DFT results

1. Mo$_3$Zr$_3$C$_2$N$_4$ (P-3m1): DFT (PBEsol) lowest optical phonon frequency at Γ (imaginary shown as negative) -93.58 cm-1
2. RuCrO₃ (R3c): PET-OMat-S (machine-learned potential) (remark: not the ground state) lowest optical phonon frequency at Γ (imaginary shown as negative) 159.2 cm-1
3. SnRhMgLi (F-43m): DFT (LDA) lowest optical phonon frequency at Γ (imaginary shown as negative) 152.3 cm-1
4. In$_2$PAs (R-3m): GFN1-xTB (tight binding) lowest optical phonon frequency at Γ (imaginary shown as negative) 130.2 cm-1
5. zinc-blende AlAs (F-43m), uniaxial strain ε = -1.6% along [001]: DFT (PBEsol) lowest optical phonon frequency at Γ (imaginary shown as negative) 353.6 cm-1, orientation-averaged phonon thermal conductivity at room temperature 73.54 W m⁻¹ K⁻¹, lattice contribution to the thermal conductivity normal to the c axis at room temperature 74.38 W m⁻¹ K⁻¹, lattice thermal conductivity in the c direction at room temperature 71.85 W m⁻¹ K⁻¹, lattice thermal conductivity (κ$_{xx}$ + κ$_{yy}$ + κ$_{zz}$)/3 at room temperature with one isotope per element 73.54 W m⁻¹ K⁻¹; vs observed: unstrained AlAs (F-43m): thermal conductivity = 0.91 W/(cm K); unstrained AlAs (sphalerite, F-43m): thermal conductivity = 84 W/(m K) (300 K); unstrained AlAs (zincblende, F-43m): thermal conductivity = 0.91 W/(cm K) (300 K)
6. TiMoSi (P3m1): DFT (r2SCAN) lowest optical phonon frequency at Γ (imaginary shown as negative) 150.4 cm-1
7. CuK$_2$Br$_4$ (P4/mmm): DFT (PBEsol) lowest optical phonon frequency at Γ (imaginary shown as negative) 46.73 cm-1
8. 2H-SiC (P63mc), at 6 GPa: DFT (PBEsol) lowest optical phonon frequency at Γ (imaginary shown as negative) 250.8 cm-1, orientation-averaged phonon thermal conductivity at room temperature 605.0 W m⁻¹ K⁻¹, lattice contribution to the thermal conductivity normal to the c axis at room temperature 634.4 W m⁻¹ K⁻¹, lattice thermal conductivity in the c direction at room temperature 546.2 W m⁻¹ K⁻¹, lattice thermal conductivity (κ$_{xx}$ + κ$_{yy}$ + κ$_{zz}$)/3 at room temperature with one isotope per element 694.4 W m⁻¹ K⁻¹; vs observed: SiC (4H, P63mc) at ambient pressure: thermal conductivity = 345 W/(m K) (single crystal, along c, 300 K, semi-insulating); SiC (6H, P63mc) at ambient pressure: thermal conductivity = 4.9 W/(cm K) (300 K); SiC (hexagonal α, P63mc) at ambient pressure: thermal conductivity = 490 W/(m K) (single crystal, in the basal plane, 298 K)
9. TaInO$_4$ (I4$_1$/amd): PET-OMAD-S (machine-learned potential) lowest optical phonon frequency at Γ (imaginary shown as negative) -80.35 cm-1
10. normal spinel Al$_2$MgO$_4$, uniaxial strain ε = -1% along [001]: DFT (PBEsol) lowest optical phonon frequency at Γ (imaginary shown as negative) 251.0 cm-1, orientation-averaged phonon thermal conductivity at room temperature 34.70 W m⁻¹ K⁻¹, lattice contribution to the thermal conductivity normal to the c axis at room temperature 34.17 W m⁻¹ K⁻¹, lattice thermal conductivity in the c direction at room temperature 35.76 W m⁻¹ K⁻¹, lattice thermal conductivity (κ$_{xx}$ + κ$_{yy}$ + κ$_{zz}$)/3 at room temperature with one isotope per element 35.10 W m⁻¹ K⁻¹; vs observed: unstrained Al2MgO4 (Fd-3m): thermal conductivity = 19 W/(m K) (295 K); unstrained Al2MgO4 (spinel, Fd-3m): thermal conductivity = 15.1 W/(m K) (ceramic)
11. PbLu$_3$C (Pm-3m): DFT (LDA) lowest optical phonon frequency at Γ (imaginary shown as negative) 89.97 cm-1
12. Zn2STe (P3m1), at 2 GPa: DFT (PBEsol) lowest optical phonon frequency at Γ (imaginary shown as negative) 47.13 cm-1, orientation-averaged phonon thermal conductivity at room temperature 10.00 W m⁻¹ K⁻¹, lattice contribution to the thermal conductivity normal to the c axis at room temperature 11.05 W m⁻¹ K⁻¹, lattice thermal conductivity (κ$_{xx}$ + κ$_{yy}$ + κ$_{zz}$)/3 at room temperature with one isotope per element 10.42 W m⁻¹ K⁻¹
13. Mg$_3$STe$_2$ (P3m1): DFT (PBEsol) lowest optical phonon frequency at Γ (imaginary shown as negative) 30.82 cm-1, average high-frequency dielectric constant 5.263, zero-frequency electronic refractive index (directional average) 2.294
14. TaVMoP3 (P3m1): DFT (PBEsol) lowest optical phonon frequency at Γ (imaginary shown as negative) 148.3 cm-1, phonon resistivity ρ$_{ph}$ perpendicular to c at room temperature 20.95 μΩ·cm, c-axis resistivity due to electron-phonon scattering at room temperature 27.08 μΩ·cm, e-ph coupling constant 0.255, electronic mean free path at room temperature 8.659 nm
15. half-Heusler TiRhSb (F-43m): DFT (LDA) lowest optical phonon frequency at Γ (imaginary shown as negative) 212.0 cm-1
16. SnSiO$_4$ (I-4): DFT (PBEsol) lowest optical phonon frequency at Γ (imaginary shown as negative) 119.9 cm-1
17. ScYN$_2$ (P3m1): MACE-MPA-0 (machine-learned potential) (remark: doubtful) lowest optical phonon frequency at Γ (imaginary shown as negative) 45.77 cm-1
18. AlTa$_3$C (Pm-3m): DFT (PBEsol) lowest optical phonon frequency at Γ (imaginary shown as negative) 133.7 cm-1
19. WPtSi (F-43m): DFT (r2SCAN) lowest optical phonon frequency at Γ (imaginary shown as negative) 174.4 cm-1
20. HfTaC$_2$ (P-3m1): DFT (PBEsol) lowest optical phonon frequency at Γ (imaginary shown as negative) 47.71 cm-1, phonon resistivity ρ$_{ph}$ perpendicular to c at room temperature 35.63 μΩ·cm, c-axis resistivity due to electron-phonon scattering at room temperature 29.39 μΩ·cm, e-ph coupling constant 0.738, electronic mean free path at room temperature 4.205 nm
21. GaSc$_2$YN$_4$ (Cmmm): PET-OMAD-S+D3(BJ) (machine-learned potential) lowest optical phonon frequency at Γ (imaginary shown as negative) 88.75 cm-1
22. Zn$_3$Hf (Fm-3m): DFT (LDA) lowest optical phonon frequency at Γ (imaginary shown as negative) 157.4 cm-1
23. ZnCd$_2$Cl$_6$ (C2/m): PET-OMAD-S+D3(BJ) (machine-learned potential) lowest optical phonon frequency at Γ (imaginary shown as negative) 31.52 cm-1
24. w-BN (P6$_3$mc), (10-10)-plane biaxial strain: +0.8%: DFT (PBEsol) lowest optical phonon frequency at Γ (imaginary shown as negative) 466.2 cm-1, average high-frequency dielectric constant 4.661; vs observed: unstrained BN (cubic, F-43m): electronic permittivity = 4.5 (300 K)